tetragonal Al2SrS4 [I422] by PET-MAD-S 1.6 (machine-learned potential) → volume 24 Å³/atom
tetragonal AgIrY2C [P4/mmm] by HSE → volume 19 Å³/atom
Cu2HfGa [P63/mmc] by r²SCAN → volume 15 Å³/atom
triclinic Al2InBeSiN5 [P1] by HSE → volume 10 Å³/atom
tetragonal Rh3Hf2Y [P4/mmm] by HSE → volume 18 Å³/atom
tetragonal FeHf4Si [P4/mcc] by r2SCAN+rVV10 → volume 18 Å³/atom
tetragonal Cu3Co3Fe2 [P-4m2] by EAM (force field) → volume 12 Å³/atom
NaSbO3 [Cmcm], +1% uniaxial strain along [010] by r²SCAN → volume 11 Å³/atom [experiment: unstrained NaSbO3 (R-3): volume = 12.92 Å³/atom (diffraction)]
La6GeTe3S2 [C2/m], +2.4% uniaxial strain along [010] by GGA-PBEsol → volume 30 Å³/atom
tetragonal In3Cu12Fe [P4/mmm], ε_[100] = +4.5%, uniaxial by GGA-PBEsol → volume 13 Å³/atom
orthorhombic Mo2V3 [Fmmm] by HSEsol → volume 14 Å³/atom
cubic ZnZr3C [Pm-3m] by r²SCAN → volume 18 Å³/atom
monoclinic CsAgN2O6 [C2/m] by r²SCAN → volume 16 Å³/atom
tetragonal Zn2Zr4O [P4/mmm] by r²SCAN → volume 17 Å³/atom
Ca2IrAg [P4/mmm] by r²SCAN → volume 22 Å³/atom
Ca2In2O5 [Ima2] by r²SCAN → volume 14 Å³/atom
NiAg2Cu4 [R3m], at 15 GPa by r²SCAN → volume 12 Å³/atom
trigonal Al6Eu2CaGe6 [P-31m] by MACE-MPA-0 (machine-learned potential) → volume 22 Å³/atom
cubic Co3Sc [Pm-3m] by r²SCAN → volume 13 Å³/atom
AgAlSe2 [P-4m2] by GGA-PBEsol → volume 24 Å³/atom [experiment: AgAlSe2 (I-42d): volume = 23.83 Å³/atom (diffraction)]
tetragonal Rh2CrCa [P4/mmm] by PET-OMat-S (machine-learned potential) → volume 16 Å³/atom
ZrTeSe4 [C2/m], -3% biaxial strain in the (100) plane by r2SCAN+D3(BJ) → volume 26 Å³/atom
trigonal Sc10Ge6C [P-31m] by r²SCAN → volume 19 Å³/atom
monoclinic FeSrSbO5 [C2/c] by r2SCAN+U → volume 14 Å³/atom